Calculated properties

r2SCANh gives NaAlTe2 (I4/mcm) a computed lowest direct bandgap of 2.28 eV, a computed E_g^SOC of 2.20 eV, a theoretical density of 4.32 g cm⁻³ and an energy above the lowest-energy combination of other phases of 12 meV/atom.

r2SCAN+rVV10 gives Fr2PdCl6 (#225) a computed lowest direct bandgap of 1.62 eV, a computed E_g^SOC of 1.57 eV and a computed SOC-corrected minimum direct gap of 1.62 eV.

hybrid DFT (HSE06) predicts that CaPb2(BO3)2 (#12) has a computed lowest direct bandgap of 3.70 eV, a computed E_g^SOC of 3.08 eV and a computed SOC-corrected minimum direct gap of 3.42 eV.

hybrid DFT (HSE06) gives Cs3CeEr2S6 (C2/m) (remark: 4f levels left out) a computed lowest direct bandgap of 2.79 eV.

hybrid DFT (HSE06) predicts that Cs2RbAs (#194) has a computed lowest direct bandgap of 0.77 eV and a computed E_g^SOC of 0.49 eV.

hybrid DFT (HSE06) predicts that ordered Mg0.25Cd0.75O (#47) has a computed lowest direct bandgap of 1.42 eV and a computed E_g^SOC of 1.27 eV.

hybrid DFT (HSE06) gives Dy2Mo2O7 (#88) (remark: 4f levels left out) a computed lowest direct bandgap of 1.41 eV. When Dy2Mo2O7 (Fd-3m) is measured, the band gap is 0.17 eV (single crystal, 10 K, optical conductivity).

r2SCAN+U gives Ba2MnMoO6 (#166) a computed lowest direct bandgap of 1.17 eV.

GW (G0W0@r2SCAN) gives spinel magnesium ferrite a computed lowest direct bandgap of 2.59 eV, a computed E_g^SOC of 2.59 eV, a quasiparticle renormalization factor Z at the VBM of 0.66 and a spectral weight of the quasiparticle peak at the CBM of 0.66.

r2SCAN0 gives wurtzite beryllia a computed lowest direct bandgap of 11.09 eV, a theoretical density of 3.09 g cm⁻³ and an energy above the lowest-energy combination of other phases of -3024 meV/atom. In the lab, it shows a band gap of 10.6 eV and a density of 3.01 g/cm³ (wurtzite, X-ray density).

hybrid DFT (HSE06) predicts that Cu2GeTeS2 (#44) has a computed lowest direct bandgap of 1.23 eV.

hybrid DFT (HSE06) predicts that C7H4F2O2 (#14) has a computed lowest direct bandgap of 4.31 eV and a computed E_g^SOC of 4.11 eV.